## cubic MgO (Fm3̄m, no. 225)
an optimally tuned hybrid (PBE-based) results
theoretical excess of the least direct gap over the band gap, by the optimally tuned hybrid: 0.00 eV
tuned share of exact exchange at short range: 34.4 %
spread of the Wannier function that it's tuned on: 0.88 Å²

## beta-Sn₃N₄ (P6₃/m, no. 176)
PET-MAD-S 1.6 (machine-learned potential) results
lowest optical phonon at the zone centre (negative if imaginary): 41.86 cm⁻¹

## BiSbSeTe₂, sheet
PBE results
hole mass (harmonic mean over directions): 0.311 m_e

## rock-salt CsF (Fm3̄m, no. 225)
LDA results
hole mass (harmonic mean over directions): 1.571 m_e

## monoclinic KLiZnO₂ (C2/m, no. 12)
DD-r2SCANH with spin-orbit coupling results
theoretical band gap: 5.15 eV

## monoclinic Cs₃Ni₂P₂ (C2/m, no. 12)
r2SCAN+rVV10 results
energy of formation: -0.45 eV/atom

## orthorhombic Tl₂Cu₂SiTe₄ (Ibam, no. 72)
r2SCAN+rVV10 results
energy of formation: -0.17 eV/atom

## cubic Ba₂MnTeO₆ (Fm3̄m, no. 225), transition: Néel
r2SCAN+U+rVV10 fit to orders results
mean-field Néel temperature by the fit to orders: 72 K
Curie-Weiss temperature by the fit to orders: -200 K
magnon bandwidth by the fit to orders: 14 meV
magnon speed by the fit to orders: 8.9 km/s
observed: Curie-Weiss temperature -168 K (from the magnetic susceptibility, on a powder)

## monoclinic NaSbO (P2₁/m, no. 11)
r²SCAN results
density: 4.76 g/cm³
energy above competing phases: 121 meV/atom
cohesive energy: 3.35 eV/atom
states at Fermi level: 0.02 per eV per atom

## hexagonal PtTi₃N₂ (P6₃/mmc, no. 194)
anisotropic Eliashberg theory in PBEsol results
superconducting temperature by anisotropic Eliashberg theory: 0.9 K

## orthorhombic TiSiO₄ (Cmmm, no. 65)
LDA results
lowest optical phonon at the zone centre (negative if imaginary): 107.2 cm⁻¹

## hexagonal MgAgAu (P6₃/mmc, no. 194)
r²SCAN results
theoretical band gap: 0.00 eV